First-principles data

With LDA, we obtain for monoclinic Ca2SnGeS4 (space group P2/m, no. 10) a conduction-band effective mass of 0.27 m_0.
With r2SCAN, we obtain for orthorhombic PrRu2Al10 (space group Cmcm, no. 63) a Pr 5d partial density of states at the Fermi level per eV per Pr atom of 0.38, a Ru 4d partial density of states at the Fermi level per eV per Ru atom of 0.26 and an Al 3p partial density of states at the Fermi level per eV per Al atom of 0.14.
With r2SCAN, we obtain for CaGdAl3O7 (space group P21) a mean Bader charge on calcium atoms of 1.64 e, a mean Bader charge on gadolinium atoms of 2.23 e, a mean Bader charge on aluminum atoms of 2.55 e and a mean Bader charge on oxygen atoms of -1.65 e.
With HSE06, we obtain for trigonal Au2In3 (space group P-3m1, no. 164) a density of states N(E) averaged over approximately E_F ± 0.4 eV of 0.312 states/eV per atom.
With r2SCAN, we obtain for orthorhombic TlCuPaS3 (space group Cmcm, no. 63) a ΔE_hull of 0.0 meV atom⁻¹, a cohesive energy of 4.76 eV/atom, a mass per unit volume of 6.71 g/cm^3 and a formation enthalpy with spin-orbit coupling of -1.190 eV/atom.
With evGW0, we obtain for trigonal palladium thiophosphate (space group P-3m1, no. 164) (on the r2SCAN+rVV10 structure) a calculated band gap of 2.84 eV. As measured, Pd3P2S8 (P-3m1) has a band gap of 2.12 eV.
With r2SCAN, we obtain for monoclinic V4MnAl (space group C2/m, no. 12) an Al NQCC (absolute value) of 1.82 MHz and a highest nuclear quadrupole resonance frequency of aluminum of 0.539 MHz.
With r²SCAN+rVV10, we obtain for double perovskite Ba2InSbO6 an enthalpy of formation of -2.50 eV/atom.